Crystal, Space group, System, measured, Functional, Remark, Result
Mn4SiO4(TeO3)Br2, P21/m, -, -, DFT-HSE06, -, calculated min. direct gap 3.80 eV; calculated Eg^SOC 3.73 eV
tetragonal NpCs₄O₅, "I4/m, #87", -, -, r2SCAN+rVV10, -, calculated min. direct gap 1.82 eV; calculated Eg^SOC 1.66 eV
TlDySe2, R-3m, -, -, DFT-HSE06, 4f levels left out, calculated min. direct gap 2.53 eV; calculated Eg^SOC 1.61 eV; calculated min. direct gap (incl. SOC) 2.36 eV
Cs2MnS2, Ibam, -, -, DFT-HSE06, -, calculated min. direct gap 3.75 eV
monoclinic CuCdSe₂O₆, "P2₁/c, #14", -, -, optB86b-vdW, -, calculated min. direct gap 0.87 eV
zero-dimensional perovskite tetracesium lead hexabromide, "R3̄c, #167", geometry optimized at the r²SCAN+rVV10 level, "optical gap = 3.94 eV (single crystal, 295 K, optical absorption)", GLLB-SC, -, calculated min. direct gap 6.21 eV
cubic TiNa₈P₄, "Fd3̄m, #227", -, -, DFT-r2SCAN, -, calculated min. direct gap 1.93 eV
triclinic PtTeCl₂, "P1̄, #2", -, -, DFT-HSE06, -, calculated min. direct gap 1.90 eV; calculated Eg^SOC 1.77 eV; calculated min. direct gap (incl. SOC) 1.84 eV
cubic YbLiFr₂Cl₆, "Fm3̄m, #225", -, -, DFT-HSE06, -, calculated min. direct gap 3.50 eV
zinc-blende BeSe, F-43m, -, "smallest direct gap = 5.5 eV (zincblende, direct gap at zone centre), band gap = 4.2 eV, density = 4.315 g/cm³ (sphalerite)", HSE06+D3, -, calculated min. direct gap 5.76 eV; calculated Eg^SOC 3.22 eV; crystal density 4.46 g/cc; E_compound − E_competing phases -930 meV atom⁻¹
BiF3, Pnma, -, -, DFT-r2SCAN, -, calculated min. direct gap 5.42 eV
lanarkite-type lead oxymolybdate, -, -, "band gap = 4.25 eV (single crystal, optical absorption edge)", DFT-r2SCAN, -, calculated min. direct gap 3.33 eV; calculated Eg^SOC 3.06 eV
monoclinic RuFeBr₆, "Cm, #8", -, -, DFT-HSE06, -, calculated min. direct gap 1.61 eV
trigonal ordered Hg₀.₅Cd₀.₅S, "P3m1, #156", -, -, DFT-HSE06, -, calculated min. direct gap 1.18 eV; calculated Eg^SOC 1.16 eV; calculated min. direct gap (incl. SOC) 1.16 eV
tetragonal platinum monosulfide (PtS), "P4₂/m, #84", -, "PtS (P42/mmc): optical gap = 0.8 eV (298 K), band gap = 0.64 eV (thermal gap)", DFT-HSE06, -, calculated min. direct gap 1.36 eV; calculated Eg^SOC 1.19 eV; calculated min. direct gap (incl. SOC) 1.19 eV
monoclinic BaKB₅O₉, "P2₁/c, #14", -, -, DFT-HSE06, -, calculated min. direct gap 6.71 eV
monoclinic ZnBaAs, "C2/m, #12", -, -, DFT-HSE06, -, calculated min. direct gap 0.64 eV; calculated Eg^SOC 0.11 eV; calculated min. direct gap (incl. SOC) 0.63 eV
orthorhombic ThLi₅P₃, "Cmcm, #63", -, -, DFT-HSE06, -, calculated min. direct gap 0.69 eV; calculated Eg^SOC 0.64 eV; calculated min. direct gap (incl. SOC) 0.69 eV
tetragonal VTe₄, "P4/mcc, #124", -, -, DFT-HSE06, -, calculated min. direct gap 0.64 eV; calculated Eg^SOC 0.26 eV
CaReO4Cl, C2/m, -, -, DFT-r2SCAN, -, calculated min. direct gap 3.26 eV; calculated Eg^SOC 3.23 eV
Mg2Zn5O7, Cc, -, -, DFT-HSE06, -, calculated min. direct gap 3.15 eV; crystal density 4.86 g/cc; E_compound − E_competing phases 23 meV atom⁻¹
orthorhombic neodymium sesquitelluride (Nd₂Te₃), "Pnma, #62", -, "Nd2Te3 (Th3P4 type, I-43d): band gap = 0.6 eV", r2SCAN+rVV10, 4f levels left out, calculated min. direct gap 0.14 eV
tetragonal Sn₂Ba₆NBr, "I4/m, #87", -, -, DFT-HSE06, -, calculated min. direct gap 0.50 eV
monoclinic lanthanum sesquiselenide (La₂Se₃), "P2₁/m, #11", -, La2Se3 (I-43d): band gap = 2.3 eV, r2SCAN+rVV10, -, calculated min. direct gap 1.07 eV
MnCrGeF6, Cc, -, -, DFT-HSE06, -, calculated min. direct gap 4.51 eV
tetragonal CsAuI3 perovskite, I4/mmm, -, band gap = 1.31 eV, AM05, -, calculated min. direct gap 0.76 eV
rhombohedral HoKS₂, "R3̄m, #166", -, -, r2SCAN+rVV10, 4f levels left out, calculated min. direct gap 3.36 eV
tetragonal ReWCaKO₈, "I4₁/a, #88", -, -, DFT-r2SCAN, -, calculated min. direct gap 3.65 eV
orthorhombic tin sesquiselenide (Sn₂Se₃), "Pnma, #62", -, -, r2SCAN+rVV10, -, calculated min. direct gap 0.58 eV
BaMo2O4(AsO4)2, P21/c, -, -, DFT-HSE06, -, calculated min. direct gap 4.51 eV; calculated Eg^SOC 4.42 eV
rhombohedral CdAt₂, "R3̄m, #166", -, -, DFT-HSE06, -, calculated min. direct gap 2.34 eV; calculated Eg^SOC 1.22 eV; calculated min. direct gap (incl. SOC) 1.42 eV
C10H28Cl4P4Si, P-1, -, -, DFT-HSE06, -, calculated min. direct gap 4.60 eV; calculated Eg^SOC 4.52 eV